- Mg3ZrCd4 (P4/mmm): r2SCAN average Bader volume per Mg atom 7.2 Å³, average Bader volume per Zr atom 18.7 Å³, average Bader volume per Cd atom 31.7 Å³
- alpha-bismuth telluride, no spin: rev-vdW-DF2 average volume per atom 35 Å³/atom [observed: Bi2Te3 (R-3m): volume = 33.87 Å³/atom (diffraction)]